DFT results

Task: estimate the DFT-r2SCAN result for Ba<sub>3</sub>LaZr<sub>2</sub>Ti<sub>2</sub>N<sub>8</sub> (space group #8).
Answer: theoretical density 5.90 g/cm3, energy relative to competing phases 65 meV/atom, cohesive energy 5.84 eV atom⁻¹ and density of states at the Fermi level 0.27 per eV per atom

Q: What does DFT-r2SCAN give for Y<sub>4</sub>MgRh<sub>2</sub>Cu (space group #123)?
A: The unscreened intraband plasma energy is 4.50 eV, the lowest unscreened intraband plasma energy over electric-field directions is 4.45 eV, the ħω of the lowest plasmon is 11.71 eV, the solar absorptivity of the opaque material is 44 %, the fraction of daylight transmitted by a 10-nm-thick film is 42 % and the hyperbolic spectral bandwidth Δ(ħω) is 0.00 eV.

Q: What does r2SCAN0 give for h-BN (at 4 GPa)?
A: The computed min. direct gap is 6.936 eV.
Measurements on BN (hexagonal layered, P63/mmc) find a smallest direct gap of 6.36 eV (film, 300 K, photocurrent excitation spectroscopy).

Q: What does DFT-r2SCAN give for ZrPd<sub>5</sub>Si (space group #123)?
A: The meta-GGA (r2SCAN) adsorption energy for *H is -0.41 eV, the meta-GGA (r2SCAN) adsorption energy for *O is 0.03 eV and the E<sub>ads</sub>(H) − E<sub>ads</sub>(O) (r2SCAN) is -0.44 eV.

Q: What does DFT-PBEsol give for ordered Cs<sub>0.5</sub>K<sub>0.5</sub>Br (space group #225) (on the lattice of RbKBr2)?
A: The static relative permittivity is 7.7.

Q: What does DFT-HSE06 give for Ce incorporated on the Mg sublattice in high-temperature clinoenstatite (MgSiO<sub>3</sub>) (space group #15) (site 4e at 0 0.74 0.25) (remark: further charges may be stable)?
A: The (+/2+) thermodynamic transition level above the valence band edge is 1.50 eV, the (+/2+) thermodynamic transition level below the conduction band edge is 5.08 eV, the (0/+) thermodynamic transition level above the valence band edge is 6.51 eV and the donor ionization energy (0/+) is 0.07 eV.

Q: What does DFT-r2SCAN give for TaNi4Al3 (space group R-3m)?
A: The 11 component of the elastic stiffness tensor in Voigt notation is 294 GPa, the 12 component of the elastic stiffness tensor in Voigt notation is 129 GPa, the 13 component of the elastic stiffness tensor in Voigt notation is 130 GPa, the 33 component of the elastic stiffness tensor in Voigt notation is 325 GPa, the 44 component of the elastic stiffness tensor in Voigt notation is 67.5 GPa and the 14 component of the elastic stiffness tensor in Voigt notation is -37.8 GPa.

Task: estimate the DFT-r2SCAN result for Ag<sub>2</sub>CuGaF<sub>6</sub> (space group #14).
Answer: Ag 4d orbital occupancy per atom 10, occupied Ag 4d band centre relative to E<sub>F</sub> -3.25 eV, Cu 3d orbital occupancy per atom 9.8, occupied Cu 3d band centre relative to E<sub>F</sub> -0.83 eV, Ga 4s orbital occupancy per atom 0.4 and occupied Ga 4s band centre relative to E<sub>F</sub> -9.76 eV

Q: What does r2SCAN+rVV10 give for the Fm-3m ZrB<sub>12</sub>(110)/Fd-3m Gd<sub>2</sub>Sn<sub>2</sub>O<sub>7</sub>(110) interface?
A: The closest atomic contact across the interface is 1.36 Å and the interfacial dipole is 0.237 eV.

Q: What does DFT-r2SCAN give for MgInF<sub>3</sub> (space group #221)?
A: The NN Mg–F separation is 2.04 Å and the NN In–F separation is 2.88 Å.

Task: estimate the DFT-HSE06 result for the K interstitial in low quartz (SiO<sub>2</sub>) (remark: the host may rearrange around K_i(-1)).
Answer: (-/+) thermodynamic transition level above the valence band edge 6.58 eV and (-/+) thermodynamic transition level below the conduction band edge 1.20 eV

Q: What does r2SCAN+rVV10 give for C<sub>12</sub>H<sub>28</sub>Cs<sub>2</sub>MgN<sub>12</sub>O<sub>22</sub> (space group #2)?
A: The hull distance is 19 meV/atom, the cohesive energy is 4.62 eV atom⁻¹ and the theoretical density is 2.21 g/cm3.